First-principles data

## NbInO4 (Cmcm, No. 63)
DFT (r2SCAN) results
volume per atom: 14.8 A^3/atom
experiment: NbInO4 (P2/c): volume = 11.96 Å³/atom (diffraction)